DFT results

## GdCoSi2 [Cmcm], (110) surface, ending in Gd over Si
r2SCAN results
work function: 3.16 eV

## Ce3RhPt2InPb2 [Amm2, No. 38]
r2SCAN results
states at the Fermi level per eV per atom of its element (Pb 6s): 0.015
states at the Fermi level per eV per atom of its element (Pb 6p): 0.38

## amorphous Si–Al–O–N (30.2 at.% Si, 11.2 at.% Al, 21.7 at.% O and 36.9 at.% N)
r²SCAN+rVV10 results
remark: a learned potential made the glass
electronic dielectric constant: 3.54
static dielectric constant: 7.91

## tungsten aluminium boride MAB phase
r2SCAN results
interband ε2 (0.5 eV): 56
interband ε2 (0.75 eV): 33
interband ε2 (1 eV): 19
interband ε2 (1.25 eV): 13
interband ε2 (1.5 eV): 9.4
interband ε2 (2 eV): 9.5

## NiSi64 [P-43m, No. 215], (100)-oriented surface, top layer 8 Si, then 8 Si, 8 Si, 8 Si, 8 Si, 8 Si and NiSi8 and, on the other side, top layer 8 Si, then NiSi8
r2SCAN results
mean surface energy: 1.78 J/m²
mean tensile surface stress averaged over directions: 1.0 N/m

## CaNi3Al2 [P6/mmm], neutral Al-on-Ni antisite, 36-atom cell, from the pure elements
r2SCAN results
formation energy: 0.58 eV

## TiTa3N4 [Pm-3m, No. 221], (211)-oriented surface, top layer Ta2N2, then TiTaN2 and, on the other side, top layer TiTaN2, then Ta2N2
r2SCAN results
mean surface energy: 1.89 J/m²
mean tensile surface stress averaged over directions: 1.0 N/m

## Rb4AgNp3O12 [Im-3m, No. 229]
HSE06 results
calculated band gap: 2.51 eV

## CrPt5 [Cmmm]
r2SCAN results
volume: 15.0 Å³ per atom

## BaIn3Al [I4mm, No. 107]
r2SCAN results
elastic constant (C11): 66.4 GPa
elastic constant (C12): 33.3 GPa
elastic constant (C13): 27.9 GPa
elastic constant (C33): 86.7 GPa
elastic constant (C44): 28.4 GPa
elastic constant (C66): 25.7 GPa

## WMo2Se2Te4 [P-6m2], -4.5% biaxial strain in the (0001) plane
DD-PBE0 results
calculated smallest direct gap: 1.205 eV

## TaPdTe2 [P2_1/c, No. 14]
r²SCAN+D3(BJ) results
lattice constant a: 8.354 Å
lattice constant b: 6.341 Å
lattice constant c: 8.333 Å
density: 9.293 g/cm³
mean distance to the nearest neighbour: 2.688 Å
β of the conventional cell: 118.5 °

## MnAsS [Pmn2_1, No. 31]
HSE06 results
calculated band gap: 0.00 eV

## PbHg4Se5 [Imm2, No. 44], (100)-oriented surface, 6.6 Å film
HISS results
calculated smallest direct gap: 1.700 eV

## TiS3 [P21/m], Se on S's site, site 2e at 0.62 0.25 0.83, in the growth that favours it most
r²SCAN+rVV10 with HSE06 band edges results
formation energy with Fermi level in mid gap: 0.24 eV

## Cu2GeO3 [Cc, No. 9]
r2SCAN results
rms displacement at 298 K (O, a): 0.117 Å
rms displacement at 298 K (O, b): 0.124 Å
rms displacement at 298 K (O, c): 0.107 Å

## Zn2ScSbO6 [R3, No. 146]
r2SCAN results
shear modulus: 84 GPa
Young's modulus: 219 GPa

## Pd2ZrAl [P4/mmm]
r2SCAN results
formation energy: -0.79 eV per atom

## C14H32Cl8Fe2N4O6 [P-1, No. 2]
r²SCAN+rVV10 shifted to the HSE06 gap results
onset of direct absorption at 1 per μm: 3.44 eV
calculated onset above band gap: 0.03 eV
onset of direct absorption at 10 per μm: 3.99 eV
direct absorption at 589 nm: 0.00 per μm
efficiency of an ideal solar cell 0.5 μm thick by direct absorption: 0.6 %

## Sr2CuGe2O7 [P-42_1m, No. 113], (110)-oriented surface, top layer GeO, then 2 O, from the bulk band edges
HSE06 results
surface ionization energy: 6.86 eV

## Ag2BrCl3 [Pm, No. 6], sheet, 2 layers
r²SCAN+D4 results
cleavage energy: 0.22 J/m²

## inverse Heusler Mn2NiGe
r2SCAN results
mean Bader basin volume (Mn): 11.4 Å³
mean Bader basin volume (Ni): 12.7 Å³
mean Bader basin volume (Ge): 16.0 Å³

## Ti2ZnIn [P4/mmm, No. 123]
PET-MAD-S 1.6 (machine-learned potential) results
shear modulus (Hill average): 53.75 GPa
Young's modulus (Hill average): 136.7 GPa
elastic constant C11: 146.8 GPa
elastic constant C12: 57.56 GPa
elastic constant C13: 85.58 GPa
elastic constant C33: 157.1 GPa

## UHO [F-43m, No. 216]
r2SCAN results
nearest neighbours (U–H): 2.37 Å
nearest neighbours (U–O): 2.37 Å

## Tl2PdSe2 [Pbam, No. 55]
r²SCAN+rVV10 results
wavelength (dip in reflectance): 400 nm
reflectance (dip in reflectance): 41 %

## Zr2Au3Ag [P4mm, No. 99]
PET-OMat-S (machine-learned potential) results
shear modulus (Hill average): 35.17 GPa
Young's modulus (Hill average): 96.80 GPa
elastic constant C11: 146.2 GPa
elastic constant C12: 133.7 GPa
elastic constant C13: 98.39 GPa
elastic constant C33: 226.6 GPa

## Fr2Au2P2Se6 [C2/m, No. 12]
r²SCAN+rVV10 results
energy above hull: 0.0 meV/atom
density: 6.18 g/cm³
formation energy with spin-orbit coupling: -0.558 eV/atom

## Ba2MgAsP [Cmc2_1, No. 36], electrons
HSE06 with spin–orbit coupling results
Seebeck coefficient at 600 K (doping 1e+18 per cm³): -503 μV/K
Seebeck coefficient at 600 K (doping 1e+19 per cm³): -307 μV/K
Seebeck coefficient at 600 K (doping 1e+20 per cm³): -137 μV/K
Seebeck coefficient at 600 K (doping 1e+21 per cm³): -65 μV/K

## rock-salt thallium monoiodide
HSE06 results
volume: 44.8 Å³ per atom
expt.: TlI (Pm-3m): volume = 36.99 Å³/atom (diffraction)

## tricopper silicide (Cu3Si) [I4/mmm, No. 139]
r2SCAN results
rms displacement at 298 K (Cu, c): 0.083 Å
rms displacement at 298 K (Cu, perpendicular to c): 0.083 Å
rms displacement at 298 K (Si, c): 0.079 Å
rms displacement at 298 K (Si, perpendicular to c): 0.078 Å

## Y2Pa3C7 [I4/mmm, No. 139]
r2SCAN results
strain at the best match to diamond(001) that keeps its symmetry: 1.1 %
smallest cell that fits diamond(001) within 2%: 13 Å²
strain at the best simple match to diamond(001) that keeps its symmetry: 1.1 %
strain at the best simple match to diamond(001): 1.1 %

## chalcopyrite magnesium silicon arsenide
DD-RSH-CAM with spin-orbit coupling results
calculated band gap: 1.88 eV
expt.: band gap = 1.83 eV